Q: What does r²SCAN+rVV10 give for PdIrBr6 in C2/m?
A: The volume per atom is 26.7 A^3/atom.

Q: What does r²SCAN give for GdAuF6 in R-3 (remark: doubtful: it relaxed to a cell whose proportions differ from the given one's by over 8%)?
A: The volume per atom is 16.1 A^3/atom.

Task: estimate the r²SCAN result for Heusler MgNi2In in Fm-3m.
Answer: volume per atom 14.3 A^3/atom

Q: What does PET-OMat-S (machine-learned potential) give for rock-salt InAs in Fm-3m ((001) biaxial strain, ε = -1%)?
A: The volume per atom is 23.4 A^3/atom.
In experiments on unstrained InAs (F-43m), the volume is 27.79 Å³/atom (diffraction).

Q: What does r²SCAN give for Sc2Mn3Si in C2?
A: The volume per atom is 16.4 A^3/atom.

Task: estimate the r²SCAN+U result for a random alloy of CaVCrO4 in P21/c.
Answer: volume per atom 10.4 A^3/atom

Q: What does r²SCAN+rVV10 give for Hf3PSe3 in Pm-3m?
A: The volume per atom is 21.0 A^3/atom.

Task: estimate the r²SCAN+U+rVV10 result for Tl3AgMn2Cl8 in P-3m1.
Answer: volume per atom 28.2 A^3/atom

Task: estimate the MACE-MPA-0 (machine-learned potential) result for SrRuO3 in Pnma.
Answer: volume per atom 12.5 A^3/atom
Experiment gives SrRuO3 (Pnma) a volume of 12.08 Å³/atom (diffraction).

Task: estimate the r²SCAN result for V7Rh in I4/mmm.
Answer: volume per atom 13.2 A^3/atom

Task: estimate the r²SCAN result for Mg3V2O8 in Cmce ((100) biaxial strain, ε = +1.5%).
Answer: volume per atom 11.2 A^3/atom

Task: estimate the r²SCAN result for Ti4RuS8 in C2/m.
Answer: volume per atom 17.6 A^3/atom